Computed values

alpha-germanium(II) sulfide, vacancy on the S sublattice (VS), at the defect's most favorable μ limit
functional: r2SCAN+rVV10 with HSE06 band edges
remark: further charges may be stable
E_form (E_F at midgap): 1.83 eV

rocksalt rubidium iodide (Fm-3m)
functional: HSE06, corrected for spin-orbit coupling
theoretical band gap: 4.5 eV
lab value: band gap 6.1 eV (rocksalt)

CdSnGeAsP (P1), electrons
functional: HSE06+SOC
thermopower S with 1e+18 carriers/cm³ at 600 K: -64 uV/K
thermopower S with 1e+19 carriers/cm³ at 600 K: -113 uV/K
thermopower S with 1e+20 carriers/cm³ at 600 K: -146 uV/K
thermopower S with 1e+21 carriers/cm³ at 600 K: -56 uV/K

La2FeCrO6 (P21/c)
functional: r2SCAN+U
bulk/shear modulus ratio: 2.01
longitudinal wave velocity: 6.70 km/s
transverse wave speed c_T: 3.67 km/s
v_m: 4.09 km/s
Debye temperature θ_D: 531 K
κ_L,min: 1.5 W/mK

alpha-GaO(OH) (Pnma), at 300 K
functional: r2SCAN
median MFP of heat-carrying phonons: 41 nm
median group velocity of heat-carrying phonons: 3.5 km/s
median lifetime of heat-carrying phonons: 9.5 ps

SrRh2(SeO3)4 (P2/m)
functional: HSE06
optical permittivity ε_opt: 4.11
refractive index n: 2.03
linear birefringence: 0.145
below-gap reflectance: 0.115
α_el: 32.2 Å³ per formula unit

NaCu2SbCl6 (R-3)
functional: r2SCAN+rVV10 shifted to the HSE06 gap
ordinary refractive index at 589 nm: 2.20
refractive index for 589 nm light polarised parallel to the c-axis: 2.00

orthorhombic dicalcium germanide, La atom occupying a Ca lattice site (LaCa), 4c position, (x, y, z) = (0.02, 0.25, 0.18), growth chemical potentials minimizing the defect's E_form
functional: r2SCAN with HSE06 band edges
defect formation energy at the valence band maximum (q = +1): -0.29 eV
defect formation energy at the valence band maximum (q = 0): 0.44 eV